orthorhombic rubidium fluoroberyllate (Rb2BeF4) (Pnma) by r2SCAN meta-GGA -> bulk over shear modulus 1.92, longitudinal sound speed 3.84 km/s, transverse sound speed 2.13 km/s, mean sound speed 2.37 km/s, Debye temperature 278 K, minimum lattice thermal conductivity 0.70 W/(m K)
orthorhombic Cu5 In1 Zn7 (Imm2) by r2SCAN meta-GGA -> mean Bader basin volume (Cu) 12.9 Å³, mean Bader basin volume (Zn) 13.7 Å³, mean Bader basin volume (In) 19.9 Å³
cubic Nb1 Ta1 V1 W1 (F-43m) by DFT-LDA (remark: doubtful: it includes the strain energy of another functional's geometry) -> energy of formation 0.0 eV per atom
Sr2NBr(0001) on top of CuInS2(101) by r2SCAN+rVV10 with HSE06 band edges -> valence offset (film less substrate) -0.0164 eV, conduction offset (film less substrate) 1.67 eV
α-divanadium pentoxide (Pmmn), (100) plane strained biaxially by -1.5% by MACE-MPA-0+D3(BJ) (machine-learned potential) -> volume 13 Å³ per atom [observed: unstrained V2O5 (Pmmn): volume = 12.65 Å³/atom (diffraction)]
Pb2SeTe (P3m1), at 0.5 GPa by PET-MAD-S 1.6 (machine-learned potential) -> lowest optical phonon at the zone centre (negative if imaginary) 17.08 cm⁻¹
Tl2ScSbTe4 (P2/m) by r2SCAN+rVV10 -> volume 32 Å³ per atom
monoclinic Br1 Ge1 Te1 (C2/m) by HSE06 hybrid DFT -> calculated band gap 1.3 eV